Simulation summary

r2SCAN meta-GGA predicts that Ti₃TaC₂Ge₂ in Pmm2 (+1.6% uniaxial strain along [001], other dimensions held) has a reflectance at 589 nm of 46.69 %, a refractive index at 589 nm of 3.610, an extinction coefficient at 589 nm of 2.416, a refractive index at 193 nm of 1.599 and an extinction coefficient at 193 nm of 2.421. r2SCAN meta-GGA predicts that Pd9Cu3B5 in P-62m has a resistivity times mean free path along worst axis of 39.6 ×10⁻¹⁶ Ω m². HSE06 with spin–orbit coupling gives holes in the valence band of TaAgF₆ in P4₂/mcm (remark: The holes are so heavy that they may hop rather than move in bands, which the calculation assumes) a Seebeck coefficient at 300 K (doping 1e+18 per cm³) of 772 μV/K, a Seebeck coefficient at 300 K (doping 1e+19 per cm³) of 574 μV/K, a Seebeck coefficient at 300 K (doping 1e+20 per cm³) of 376 μV/K and a Seebeck coefficient at 300 K (doping 1e+21 per cm³) of 178 μV/K. HSE06 hybrid DFT predicts that VAlMgS₄ in Imma has a calculated least direct gap of 1.69 eV. PET-OMat-S (machine-learned potential) gives Al2Ga2SbAs3 in Pmm2 a formation energy of -0.32 eV/atom. HSE06 with spin–orbit coupling predicts that electrons in Sr3O(CO4) in I4/mcm has a highest power factor over relaxation time (300 K) of 29 ×10¹⁰ W/(m K² s), a highest power factor over relaxation time (600 K) of 48 ×10¹⁰ W/(m K² s) and a highest power factor over relaxation time (900 K) of 54 ×10¹⁰ W/(m K² s). r²SCAN shifted to the HSE06 gap gives Li3Tb2SbS6 in C2/m a refractive index at long wavelengths of 2.62, an electronic permittivity of 6.87, a refractive index at 589 nm of 2.85, a birefringence at long wavelengths of 0.162, a birefringence at 589 nm of 0.225 and a Abbe number of 8.6. r2SCAN meta-GGA gives Cu2GeSe3 in Cc a volume of 21.6 Å³/atom. In the lab, Cu2GeSe3 (Cc) shows a volume of 21.48 Å³/atom (293 K, diffraction). r²SCAN+rVV10 gives monolayer arsenene on WSi2(110) a unrelaxed work of separation of 1.480 J/m², a spacing of 2.491 Å and a work function of the contact of 4.299 eV. r2SCAN meta-GGA predicts that Li7(NH)3(NH2) in Pna21 has a mean electron effective mass of 0.56 m_e. r2SCAN meta-GGA predicts that Al₂CuSe₄ in I4̄2m has a permittivity at 633 nm (ε1) of 3.3 and a permittivity at 633 nm (ε2) of 1.4. DFT (PBEsol) predicts that Nb₃HfC₂P₂ in P3m1 has a density of states within about 0.2 eV of the Fermi level of 0.244 states/eV per atom, a shear modulus (Hill average) of 151.0 GPa, a Young's modulus (Hill average) of 371.8 GPa, an elastic constant C11 of 381.5 GPa, an elastic constant C12 of 121.5 GPa and an elastic constant C13 of 167.2 GPa. r2SCAN meta-GGA predicts that CuCaGe₂O₆ in P2₁/c has a distance to the next valence band of its spin of 0.00 eV. r2SCAN meta-GGA gives Hf₃ScN₂ in P3̄m1 a mean Bader basin volume (Sc) of 10.8 Å³, a mean Bader basin volume (Hf) of 19.3 Å³ and a mean Bader basin volume (N) of 12.5 Å³. r²SCAN+rVV10 predicts that GdCsSiS₄ in P2₁2₁2₁ (at 600 K) has a median speed (heat carriers along the worst direction) of 1.3 km/s and a median lifetime (heat carriers along the worst direction) of 6.9 ps. r2SCAN meta-GGA predicts that BaB₄Se₇ in Pmn2₁ has a formation energy of -0.57 eV/atom. r2SCAN meta-GGA predicts that LiAlB2O5 in C2/c (at 300 K) has a median free path (heat carriers) of 20 nm, a median speed (heat carriers) of 3.0 km/s and a median lifetime (heat carriers) of 5.6 ps. r2SCAN meta-GGA gives Ru₂CaGeC in Cmcm a mean Bader basin volume (Ca) of 12.5 Å³, a mean Bader basin volume (Ru) of 18.1 Å³, a mean Bader basin volume (Ge) of 16.6 Å³ and a mean Bader basin volume (C) of 13.4 Å³. HSE06 hybrid DFT gives C at an interstitial site in amorphous Zr₁₈.₁₈Al₁₈.₁₈O₆₃.₆₄ (mean over sites) (remark: this method failed its lab check; a learned potential made the glass) a transition level above valence band (+4/+3) of 3.64 eV, a transition level below conduction band (+4/+3) of 1.63 eV, a transition level above valence band (+3/+2) of 1.89 eV, a transition level below conduction band (+3/+2) of 3.38 eV, a transition level above valence band (+2/+1) of 3.54 eV and a transition level below conduction band (+2/+1) of 1.74 eV. r2SCAN meta-GGA predicts that CaCu₂SiSe₄ in I4̄2m (remark: without LO-TO splitting) has a highest zone-center phonon frequency of 411 cm-1. a dielectric-dependent hybrid with spin–orbit coupling gives the SrSnO₃/BaTiO₃ heterojunction, strained to BaTiO₃ (001) a hole barrier from the first layer into the second of -0.978 eV, a calculated first layer's gap of 4.503 eV and a calculated second layer's gap of 3.187 eV. r2SCAN meta-GGA gives Ag₃AsS₃ in R3c a mean Bader charge (Ag) of 0.41 e, a mean Bader charge (As) of 0.81 e and a mean Bader charge (S) of -0.68 e. r2SCAN meta-GGA gives NbPuO₆ in R3̄ a calculated band gap of 1.38 eV. MACE-MPA-0 (machine-learned potential) predicts that Si₆Sn₂CGe₃ in Fmm2 has a transverse speed of sound in a polycrystal of 2.216 km/s and an elastic Debye temperature of 264.4 K. r2SCAN meta-GGA gives a neutral Al vacancy in AlPt₃ in I4/mcm (Al-rich) a formation energy of 3.80 eV. r2SCAN meta-GGA gives Gd in Fm3̄m a largest spin moment within a sphere of 7.64 μB. Measurements on Gd (P63/mmc) find an ordered moment of 6.44 μB (single crystal, for Gd, local 4f moment by spin density integration, below saturation at unstated measurement temperature, excludes conduction electron polarization, polarized neutron diffraction). r²SCAN+rVV10 predicts that InBa₂SbTe₅ in Cmc2₁ has a mean Bader basin volume (Ba) of 28.7 Å³, a mean Bader basin volume (In) of 23.4 Å³, a mean Bader basin volume (Sb) of 26.0 Å³ and a mean Bader basin volume (Te) of 44.0 Å³. r2SCAN meta-GGA gives NpGaO in Pmmn a sizes of spin moments (with spin-orbit coupling, Np) of 3.22 μB and a net spin moment (with spin-orbit coupling) of 4.15 μB per formula unit. r2SCAN meta-GGA gives Ni₅CoTi₆ in C2/m a magnetisation of 0.14 T and a spin polarisation at Fermi level of 9 %. r2SCAN meta-GGA predicts that BaAg₆K₄F₂₄ in I4 has a density of 3.80 g/cm³, an energy above competing phases of 42 meV/atom and a cohesive energy of 3.16 eV/atom. DFT (PBEsol) gives Ga₂Hf₅C₃ in R3̄m (at 12 GPa) a lowest optical phonon at the zone centre (negative if imaginary) of 53.83 cm⁻¹. DFT-LDA predicts that K₆O₂S in P3̄1m (at 6 GPa) has a lowest optical phonon at the zone centre (negative if imaginary) of -127.0 cm⁻¹.